| compound | symmetry | case | functional | remark | result | experimental value |
|---|---|---|---|---|---|---|
| monoclinic Ru₂SbAs₃ | #6 | temperature: 300 K | r²SCAN | - | median mean free path of heat carriers 48 nm; median vg of heat-carrying phonons 2.6 km s⁻¹; median phonon scattering time for heat-carrying modes 19 ps | - |
| MgFeTiO4 | P4122 | - | r2SCAN+U shifted to the HSE06 gap | - | refractive index at 589 nm (E ⊥ c) 2.24; index of refraction along c at a wavelength of 589 nm 2.19 | - |
| ZrSnSb | Fddd | 119Sn Mössbauer spectrum | r²SCAN | - | isomer shift at Sn nuclei (CaSnO₃ or SnO₂ standard) 2.30 mm/s; Mössbauer quadrupole splitting of tin 3.04 mm/s; tin electric field gradient (Vzz) -35.5 ×10²¹ V/m²; ηQ(Sn) 0.44 | - |
| orthorhombic Ba₄InNbO₈ | #65 | - | HSE | - | highest Γ-point phonon frequency without LO–TO splitting (HSE06) 784 1/cm; HSE06 integrated intensity of the strongest infrared band 2985 km/mol per formula unit; total IR intensity per unit volume (HSE06) 59.51 km/mol per Å³; relative contribution of the most intense peak to the total infrared intensity at the HSE06 level 22 %; strongest IR-active phonon frequency from the HSE06 hybrid functional 340 1/cm | - |
| K6CuSi2O8 | P-1 | S substituting for O (site 3 of 4), 12.5% S | r²SCAN | doubtful | calculated largest Eg near the Fermi energy 1.256 eV | - |
| LiDyO2 | Pnma | at 300 K | r²SCAN | - | median mean free path of heat carriers 42 nm; median vg of heat-carrying phonons 2.9 km s⁻¹; median phonon scattering time for heat-carrying modes 14 ps | - |
| D024 ZrPt₃ | - | - | r2SCAN with spin–orbit coupling | The undoped crystal's own electrons and holes change the coefficient by 10 μV/K or more up to 10²⁰ per cm³ at 300 K, up to 10²¹ at 600 K and up to 10²¹ at 900 K, and the second set's often at heavier doping and lower temperature too. Those values, of which some even have their sign reversed, hang on the overlap, and on giving electrons and holes the same relaxation time. HSE06 gives these bands no gap | carrier concentration n = p in the undoped material at 300 K 5.2e+20 cm^-3; carrier concentration n = p in the undoped material at 600 K 5.6e+20 cm^-3; carrier concentration n = p in the undoped material at 900 K 6.6e+20 cm^-3 | - |
| Rb2CuAgH4 | Fddd | - | r²SCAN | - | per-atom electron population of the occupied H(1s) states 1.5; H 1s-band center vs. VBM (occupied states) -3.50 eV | - |
| Ag(111) (Fm3̄m)/BaTe(100) (Fm3̄m) interface | - | - | r2SCAN+rVV10 | this method failed a lab check: work of separation | interfacial work of separation 0.792 J m-2 | - |
| rhombohedral CsBa₂ReO₆ | #148 | - | r²SCAN | - | energy above the hull (EAH) 65 meV atom⁻¹; crystal binding energy relative to isolated atoms 5.31 eV/atom; volumetric mass density 6.21 g/cc; E_form (SOC) -2.373 eV/atom | - |
| reidite (ZrSiO4) | I41/a | -0.75% biaxial strain in the (110) plane | HSE | - | c lattice constant 10.41 Å; volumetric mass density 5.237 g/cc; avg. NN distance rNN 1.727 Å; minimum distance from O to its nearest neighbors 1.644 Å; longest O–neighbour distance in the first coordination sphere 1.648 Å; strain along the (110) plane normal 0.561 % | unstrained ZrSiO4 (I41/a): a = 4.734, c = 10.51 Å (diffraction); unstrained ZrSiO4 (reidite, scheelite type, I41/a): density = 5.16 g/cm³ |
| PbFePtO6 | P-3 | - | r2SCAN shifted to the HSE06 gap | - | refractive index extrapolated to infinite wavelength 3.46; optical dielectric constant 12.0; refractive index at 589 nm 4.75; birefringence Δn at long wavelengths 0.064; 589 nm birefringence 0.390; threshold energy for direct absorption of 1 per micrometer 1.38 eV | - |
| rhombohedral HgZn₄Te₅ | #160 | - | r2SCAN+rVV10 | doubtful: it includes the strain energy of another functional's geometry | heat of formation -0.44 eV/atom | - |
| (112̄8)-oriented hexagonal Zr₂NiP₂ surface | #194 | treated as non-magnetic | r²SCAN | - | work function Φ 3.78 eV | - |
| rocksalt SrTe | - | Sb(Te) center | r2SCAN+rVV10 with HSE06 band edges | - | FWHM at 300 K of the luminescence from electron capture by a centre of charge 0 0.32 eV | - |
| orthorhombic Y₇CuS₅ | #63 | - | r²SCAN | - | heat of formation -1.80 eV/atom | - |
| La2SiO5 | C2/c | holes | HSE06 with spin–orbit coupling | The holes are so heavy that they may hop rather than move in bands, which the calculation assumes | thermopower at 600 K for a doping level of 1e+18 cm⁻³ 790 uV/K; thermopower at 600 K for a doping level of 1e+19 cm⁻³ 592 uV/K; thermopower at 600 K for a doping level of 1e+20 cm⁻³ 394 uV/K; thermopower at 600 K for a doping level of 1e+21 cm⁻³ 201 uV/K | - |
| LaNiO3 | I4/mcm | - | r2SCAN+U | - | bulk resistivity times mean free path along the axis where the product is largest 36.7 ×10⁻¹⁶ Ω m²; charge-current spin polarization Pj 100 % | - |
| orthorhombic Ba₂NiSi₃ | #69 | - | r²SCAN | - | bulk resistivity times mean free path along the axis where the product is largest 64.5 ×10⁻¹⁶ Ω m² | - |
| MgGaAlSeSTe2 | P1 | - | SevenNet-0 (machine-learned potential) | - | atomic volume 28.5 Å³ per atom | - |
| paramelaconite (Cu₄O₃) | - | r2SCAN-optimized structure | PBE0 | - | calculated Eg 3.26 eV | Cu4O3 (I41/amd): optical gap = 1.37 eV (the onset of strong absorption, above a weaker tail, at room temperature, by optical absorption, on a film) |
| tetragonal HfZrCu₂Sn₄ | #99 | Sc(Zr) center, 1/4 substitution | r²SCAN | - | a-axis length 4.177 Å; c lattice constant 9.140 Å; average bond length at the dopant site (12 nearest neighbors) 3.085 Å; relative change in volume per atom 0.212 % | - |
| tetragonal ZnIn₂SnP₄ | #121 | holes | r2SCAN with spin–orbit coupling | - | thermopower at 300 K for a doping level of 1e+18 cm⁻³ 510 uV/K; thermopower at 300 K for a doping level of 1e+19 cm⁻³ 318 uV/K; thermopower at 300 K for a doping level of 1e+20 cm⁻³ 155 uV/K; thermopower at 300 K for a doping level of 1e+21 cm⁻³ 45 uV/K | - |
| orthorhombic LaIr₂Ge₄ | #62 | - | r²SCAN | - | mean atoms-in-molecules (AIM) basin volume for La 19.5 Å^3; mean atoms-in-molecules (AIM) basin volume for Ir 21.3 Å^3; mean atoms-in-molecules (AIM) basin volume for Ge 16.0 Å^3 | - |
| tetragonal Ba₃Ti₂S₆ | #139 | - | r²SCAN | doubtful | atomic volume 25.8 Å³ per atom | - |
| Ti2CoIr2CuIn2 | P-4m2 | - | r²SCAN | - | per-atom electron population of the occupied Cu(3d) states 9.7; occupied Cu 3d band center relative to the Fermi level -3.33 eV; per-atom electron population of the occupied In(5s) states 1.2; occupied In 5s band center relative to the Fermi level -7.04 eV; per-atom electron population of the occupied In(5p) states 2.6; occupied In 5p band center relative to the Fermi level -3.72 eV | - |
| monoclinic Ni₃Sb₂Te₂ | #12 | - | r²SCAN | - | mean net atomic charge of Ni from Bader analysis -0.08 e; mean net atomic charge of Sb from Bader analysis 0.19 e; mean net atomic charge of Te from Bader analysis -0.07 e | - |
| hexagonal Y₃PdGa₅ | #189 | - | r²SCAN | - | density of states at the Fermi level 0.26 per eV per atom | - |
| hexagonal AlF₃ | #182 | - | r²SCAN | - | low-frequency dielectric constant 5.2 | AlF3 (R-3c): static permittivity = 6 |
| chlorargyrite (AgCl) | - | - | BEEF-vdW | - | atomic volume 23.2 Å³ per atom | volume = 21.33 Å³/atom (diffraction) |
| rhombohedral Tl₂CdSnO₆ | #146 | - | r²SCAN | - | conduction-band effective mass parallel to the ab plane 0.14 m_e; electron effective mass me* along the c direction 0.13 m_e | - |
| monoclinic Rb₆Au₂OCl₂ | #12 | - | r2SCAN+rVV10 | - | mean atoms-in-molecules (AIM) basin volume for Rb 29.0 Å^3; mean atoms-in-molecules (AIM) basin volume for Au 51.7 Å^3; mean atoms-in-molecules (AIM) basin volume for O 22.2 Å^3; mean atoms-in-molecules (AIM) basin volume for Cl 38.3 Å^3 | - |